Simulation summary

Cs₂UF₆ in Immm by r2SCAN+U -> other spins edge below the valence band top 3.33 eV, other spins edge above the conduction band bottom 0.93 eV
NaLaSn2(P2S6)2 in P1, gap: HSE06, wavelength: 1550, thickness: 500 by r2SCAN with independent particles and HSE06's gap -> spread of the onset of absorption between polarisations 0.21 eV, absorption coefficient at 1550 nm 0.00 per μm, limiting solar efficiency of a film 500 nm thick 3.3 %, electronic permittivity by independent particles 6.43, Abbe number 10.8
CoAm₂(SO₄)₂(TeO₃)₂ in P-1 by r2SCAN+U shifted to the HSE06 gap -> onset of direct absorption at 1 per μm 3.21 eV, theoretical onset above band gap 0.00 eV, onset of direct absorption at 10 per μm 6.15 eV, direct absorption at 589 nm 0.00 per μm, efficiency of an ideal solar cell 0.5 μm thick by direct absorption 2.0 %
4H-PbI₂ by r2SCAN+rVV10 and r2SCAN -> strongest infrared line 60 cm-1, strongest infrared line's intensity 277 km/mol, total infrared intensity 310 km/mol, highest polar longitudinal frequency 125 cm-1
BaMg₂RhH₈ in P4₂/mmc by r2SCAN -> volume 11 Å³ per atom
Li₂CsCl₃ in Immm by r2SCAN (remark: without LO-TO splitting) -> top optical phonon 358 cm⁻¹
Ta₃Mo₂ in R-3m by PBEsol -> lowest optical phonon at the zone centre (negative if imaginary) 140.6 cm⁻¹
PbO in R3 by r2SCAN -> theoretical band gap 2.9 eV [lab value: PbO (P4/nmm): band gap 1.94 eV (an indirect gap, at 300 K, by optical absorption, on a single crystal)]
MoBeSi in Fdd2 by PBEsol -> energy of formation -0.2 eV per atom
Ba2Fe2Zn2As3P in P4mm, double counting: fixed, kelvin: 600 by PBEsol+DMFT at 600 K with a fixed double counting -> magnetic ions' share of the states at the poorer edge of the gap by DMFT, taken as 0 if there is no gap or a wide band sets it 0.00 %
Ti₂MoCo₃Si₃ in Amm2 by TM (remark: doubtful: it includes the strain energy of another functional's geometry) -> energy of formation -0.8 eV per atom
Mo2Tc5Ge2 in I4/mmm by r2SCAN -> net moment 0.0 μB per atom
Rb₂Sr(SeO₃)₂ in R-3m by HSE06 -> theoretical band gap 5.1 eV
Pd₆CuSb in P4/mmm by r2SCAN -> quadrupole coupling size (Sb) 28.9 MHz, highest NQR line (Sb) 8.67 MHz
Na₃IrO₄ in Cmmm, at 300 kelvin by r2SCAN -> median speed (heat carriers along the worst direction) 2.0 km/s, median lifetime (heat carriers along the worst direction) 8.4 ps
CrFeRuGa in Imm2 by r2SCAN -> mean Bader basin volume (Cr) 10.8 Å³, mean Bader basin volume (Fe) 11.7 Å³, mean Bader basin volume (Ru) 17.6 Å³, mean Bader basin volume (Ga) 13.3 Å³
TbB₂C₂ in P4/mbm by r2SCAN -> colour CIELAB (L*) 58, colour CIELAB (a*) 18, colour CIELAB (b*) 9, colour CIELAB (C*) 20
K₂Mn(SeO₄)₂·2H₂O in P-1 by r2SCAN+U -> rms displacement along one axis at 298 K (K) 0.153 Å, rms displacement along one axis at 298 K (Mn) 0.112 Å, rms displacement along one axis at 298 K (H) 0.192 Å, rms displacement along one axis at 298 K (Se) 0.112 Å, rms displacement along one axis at 298 K (O) 0.149 Å
Cs2InCrI6 in Fm-3m by PBEsol (remark: not the ground state) -> net moment 0.3 μB per atom
RhCu in Pm-3m by HSEsol -> density of states within about 0.2 eV of the Fermi level 0.421 states/eV per atom, spin polarisation near the Fermi level -67.35 %, largest spin moment on one atom 1.139 μB
cubic antiperovskite Rb₃OBr by r2SCAN+rVV10 -> shear modulus 12.2 GPa, Young's modulus 30.6 GPa, Poisson ratio 0.26, density 3.66 g/cm³, hydrostatic bulk modulus 21.1 GPa, universal anisotropy index 1.0
SrSiN2 in P21/c, N vacancy, site 4e at 0.29 0.09 0.92 by r2SCAN with HSE06 band edges -> zero phonon line (hole capture at charge 0) 3.09 eV, relaxation energy (hole capture at charge 0) 1.09 eV, mean phonon energy (hole capture at charge 0) 57 meV, lower bound on the Huang Rhys factor (hole capture at charge 0) 19.2, classical barrier to nonradiative capture (hole capture at charge 0) 0.92 eV, emission peak if radiative (hole capture at charge 0) 2.00 eV
ZnGa3ON3 in P1, Ga vacancy, site 1a at 0.5 0.0 0.51 by HSE06 (remark: further charges may be stable) -> transition level above valence band (+3/+1) 0.95 eV, transition level below conduction band (+3/+1) 1.66 eV, transition level above valence band (+1/-1) 1.54 eV, transition level below conduction band (+1/-1) 1.07 eV, transition level above valence band (-1/-2) 2.03 eV, transition level below conduction band (-1/-2) 0.58 eV
Mg₄Pd₃Pt₂ in P-3m1 by r2SCAN -> plasma frequency 5.27 eV, rms Fermi velocity 7.51 ×10⁵ m/s, resistivity times mean free path 13.9 ×10⁻¹⁶ Ω m², lowest plasma frequency 5.25 eV, highest plasma frequency 5.29 eV, resistivity times mean free path along best axis 13.6 ×10⁻¹⁶ Ω m²